Simulation summary

Ni6Zn5Sn [Cmmm] by DFT-r2SCAN -> width of hyperbolic range 0.00 eV, mean interband ε2 from 800 to 2500 nm 23
Ba2InIrO6 [C2/m, #12] by DFT-r2SCAN -> electron density of states mass 3.3 m_e, effective density of conduction states at 300 K 1.5e+20 per cm³, distance to the next conduction band of its spin 0.03 eV, distance to the conduction bottom of the other spin 1.81 eV, hole mass 4.9 m_e, hole density of states mass 4.0 m_e
CuSn2TeS3 [R-3m, #166] by r2SCAN+rVV10 -> mean Bader charge (Cu) 0.53 e, mean Bader charge (Sn) 1.33 e, mean Bader charge (Te) -0.46 e, mean Bader charge (S) -0.91 e
SnGeS4 [P-42c] by PET-OMat-S (machine-learned potential) -> lowest optical phonon at the zone centre (negative if imaginary) 61.81 cm⁻¹
Y4ZrCu5 [P4/mmm, #123] by DFT-r2SCAN -> reflectance (450 nm) 36 %, reflectance (550 nm) 40 %, reflectance (633 nm) 49 %, reflectance (650 nm) 51 %
FeGe2 [I4/mcm, #140], -2.4% uniaxial strain parallel to [001] by DFT-HSE06 -> density of states within about 0.2 eV of the Fermi level 0.242 states/eV per atom, spin polarisation near the Fermi level 46.22 %, largest spin moment on one atom 2.618 μB [measured: unstrained FeGe2 (tetragonal Al2Cu type, I4/mcm): ordered moment = 1.2 μB (for Fe)]
BeS [P6_3mc, #186], calculated at 300 K by DFT-r2SCAN -> lattice thermal conductivity 98 W/(m K), isotopically pure lattice thermal conductivity 100 W/(m K), lattice thermal conductivity in 100 nm grains 41 W/(m K), lattice thermal diffusivity 47 mm²/s, isochoric heat capacity 2.08 MJ/(m³ K), heat capacity weighted anharmonic linewidth percent of frequency 0.32
MnRhPtAu [Pmmm, #47] by DFT-r2SCAN -> energy of formation -0.29 eV per atom
Cs2Sn(IO3)6 [R-3, #148], calculated at 300 K by DFT-r2SCAN -> lattice thermal conductivity (a) 0.99 W/(m K), lattice thermal conductivity (b) 0.99 W/(m K), lattice thermal conductivity (c) 1.1 W/(m K)
FrMnAlF6 [Imma, #74] by r2SCAN+U shifted to the HSE06 gap -> refractive index at 589 nm (along a) 1.50, refractive index at 589 nm (along b) 1.50, refractive index at 589 nm (along c) 1.49
Na2MgSiO4 [Pc, #7] by DFT-r2SCAN -> rms displacement along one axis at 0 K (Na) 0.065 Å, rms displacement along one axis at 0 K (Mg) 0.050 Å, rms displacement along one axis at 0 K (Si) 0.042 Å, rms displacement along one axis at 0 K (O) 0.059 Å
WC-type VN [P-6m2] by DFT-r2SCAN -> plasma frequency 1.63 eV, rms Fermi velocity 2.99 ×10⁵ m/s, resistivity times mean free path 62.5 ×10⁻¹⁶ Ω m², lowest plasma frequency 1.49 eV, highest plasma frequency 1.69 eV, resistivity times mean free path along best axis 57.5 ×10⁻¹⁶ Ω m² [measured: VN (Fm-3m): plasma energy = 8.04 eV (film, 295 K, Drude-Lorentz fit to published optical spectra)]
Ta2Cr3C2 [I4/mmm, #139] by DFT-r2SCAN -> net moment 0.38 μB per atom
rhombohedral KNbO3 [R3m, #160], -1% biaxial strain parallel to (0001) by TASK -> calculated smallest direct gap 3.994 eV
Er2AsO2 [I4/mmm] by SevenNet-l3i5 (machine-learned potential) -> lowest optical phonon at the zone centre (negative if imaginary) 56.50 cm⁻¹
YBiO2Br2 [P4mm, #99] by r2SCAN+rVV10 -> energy above hull 18 meV/atom, cohesive energy 4.87 eV/atom, density 6.66 g/cm³, formation energy with spin-orbit coupling -2.197 eV/atom
AgCuInGaTe4 [I-4, #82], mobile electrons by HSE06+SOC -> highest power factor over relaxation time (300 K) 3.1 ×10¹⁰ W/(m K² s), highest power factor over relaxation time (600 K) 11 ×10¹⁰ W/(m K² s), highest power factor over relaxation time (900 K) 25 ×10¹⁰ W/(m K² s)
RbGeCl3 [P2_1/m, #11], mobile holes (h⁺) by HSE06+SOC -> highest power factor over relaxation time (300 K) 15 ×10¹⁰ W/(m K² s), highest power factor over relaxation time (600 K) 24 ×10¹⁰ W/(m K² s), highest power factor over relaxation time (900 K) 27 ×10¹⁰ W/(m K² s)
BaSrCuO4 [I4mm, #107] by DFT-r2SCAN (remark: metallic, and in good metals electrons carry most of the heat) -> bulk over shear modulus 1.92, longitudinal sound speed 5.50 km/s, transverse sound speed 3.05 km/s, mean sound speed 3.39 km/s, Debye temperature 420 K, minimum lattice thermal conductivity 1.1 W/(m K)
In2AlP3 [I-4m2] by r2SCANh -> calculated least direct gap 2.30 eV, calculated band gap with spin-orbit coupling 2.27 eV, density 4.08 g/cm³, energy above competing phases 16 meV/atom
amorphous Ge26S58Te16 by r2SCAN with HSE06's shift (remark: a learned potential made the glass; this method failed a lab check: Tauc gap, between like materials) -> calculated Tauc gap 1.601 eV
Au3Al2 [Pnma, #62] by DFT-r2SCAN -> unscreened plasma energy of free electrons 4.23 eV, least unscreened plasma energy over polarisations 3.74 eV, plasmonic quality −ε1/ε2 at 633 nm 0.48, sunlight absorbed by an opaque piece 32 %, daylight through a 10 nm film 16 %, width of hyperbolic range 0.00 eV
Ca9O2F14 [P-3, #147] by DFT-r2SCAN -> shear modulus 35.8 GPa, Young's modulus 93.6 GPa, Poisson ratio 0.31, density 3.01 g/cm³, hydrostatic bulk modulus 81.0 GPa, universal anisotropy index 0.10
AlPTeSe3 [P1] by RPA@r2SCAN -> energy of formation -0.39 eV per atom